{"formula": "MgAl3", "sg": "P63/mmc", "xc": "r2SCAN meta-GGA", "computed band-gap energy [eV]": 0.00}
{"formula": "Rb2ZnCl2F2", "sg": "#139", "xc": "r2SCAN meta-GGA", "electric field gradient (EFG) Vzz at rubidium nuclei [×10²¹ V/m²]": 3.45, "quadrupole asymmetry parameter for rubidium": 0.00, "Rb quadrupolar coupling constant CQ (absolute value) [MHz]": 11.1, "maximum rubidium nuclear quadrupole resonance (NQR) frequency [MHz]": 5.56, "electric field gradient (EFG) Vzz at zinc nuclei [×10²¹ V/m²]": -5.60, "quadrupole asymmetry parameter for zinc": 0.00}
{"formula": "CsScS2", "sg": "P63/mmc", "case": "-4.5% uniaxial strain along [1-100]", "xc": "HISS", "remark": "without LO-TO splitting", "highest-frequency Γ mode without LO–TO splitting [cm-1]": 399}
{"formula": "Ba3Nb2O5S2", "sg": "#139", "xc": "r2SCAN meta-GGA", "spectral position of the reflectivity minimum [nm]": 650, "dip reflectance [%]": 3}
{"formula": "Pd6SiSb2", "sg": "#189", "case": "pH: 7", "xc": "a Pourbaix diagram (r2SCAN, with tabulated energies of ions and oxides)", "ΔG_pbx (pH 7, 1.23 V) [eV per atom]": 2.13, "atomic fraction lost to dissolution or gas evolution at pH 7 and 1.23 V (excluding O and H) [%]": 33, "Pilling–Bedworth ratio for the O-containing solids formed at pH 7 and 1.23 V": 1.0}
{"formula": "C12H18O4", "sg": "#9", "xc": "r2SCAN+rVV10", "elastic constant C44 [GPa]": 4.9, "elastic constant C55 [GPa]": 7.8, "elastic constant C66 [GPa]": 7.1, "elastic constant C15 [GPa]": -0.8, "elastic constant C25 [GPa]": -2.5, "elastic constant C35 [GPa]": 0.7}
{"formula": "KSnO2", "sg": "#14", "xc": "r2SCAN+rVV10", "magnetic moment per atom [μ_B/atom]": 0.00}
{"formula": "InVO4", "sg": "Cmcm", "case": "holes", "xc": "r2SCAN+SOC", "thermoelectric power (TEP) at 900 K with doping of 1e+18 per cubic centimetre [μV/K]": 844, "thermoelectric power (TEP) at 900 K with doping of 1e+19 per cubic centimetre [μV/K]": 645, "thermoelectric power (TEP) at 900 K with doping of 1e+20 per cubic centimetre [μV/K]": 448, "thermoelectric power (TEP) at 900 K with doping of 1e+21 per cubic centimetre [μV/K]": 257}
{"formula": "CaScZrIr2", "sg": "I-4m2", "xc": "r2SCAN meta-GGA", "computed band-gap energy (incl. SOC) [eV]": 0.00}
{"formula": "Mg3MnCl8", "sg": "R-3m", "xc": "HSE06 hybrid DFT", "computed lowest direct bandgap [eV]": 5.41}
{"formula": "C2H2CdIN3S", "sg": "#60", "xc": "r2SCAN meta-GGA", "bandgap (r2SCAN, SOC not included) [eV]": 3.77}
{"formula": "a-La32.4Ta3.4Hf2.3O61.8", "xc": "r2SCAN+rVV10", "remark": "a learned potential made the glass; this method failed its lab check; its conductivities tend to be low", "thermal conductivity (Allen-Feldman, 100 K) [W/mK]": 0.418, "thermal conductivity (Allen-Feldman, 150 K) [W/mK]": 0.540, "thermal conductivity (Allen-Feldman, 200 K) [W/mK]": 0.619, "thermal conductivity (Allen-Feldman, 250 K) [W/mK]": 0.669, "thermal conductivity (Allen-Feldman, 400 K) [W/mK]": 0.742, "thermal conductivity (Allen-Feldman, 500 K) [W/mK]": 0.763}
{"formula": "full-Heusler TiNi2In", "xc": "TM", "volume per atom [Å³/atom]": 13.8}
{"formula": "Pd5Ag3", "sg": "Fmmm", "xc": "DFT (PBEsol)", "volume per atom [Å³/atom]": 15.3}
{"formula": "ZrTeHBr", "sg": "#160", "case": "in the ZrTeHI lattice", "xc": "BEEF-vdW", "lowest optical-branch frequency at the BZ center (negative for an imaginary mode) [cm-1]": 95.51}
{"formula": "fergusonite LuNbO4", "sg": "C2/c", "xc": "r2SCAN with independent particles and HSE06's gap", "Abbe number Vd": 36.7, "polarization anisotropy of the absorption onset [eV]": 0.21, "IPA optical dielectric constant": 4.54, "theoretical maximum solar cell efficiency for a film 500 nm thick [%]": 0.0, "abs. coeff. (589 nm) [per μm]": 0.00}